Computed values

Compound, Symmetry, System, experiment, Functional, Calculated E_gap [eV]
Pt4PdNi3Si8, Pm, -1.6% equibiaxial strain in (001), -, DFT-LDA, 0.00
InGaN2, P-4m2, -, "In0.5Ga0.5N (alloy, wurtzite, P63mc): band gap = 1.75 eV (film, 295 K, optical absorption)", B3LYP, 1.70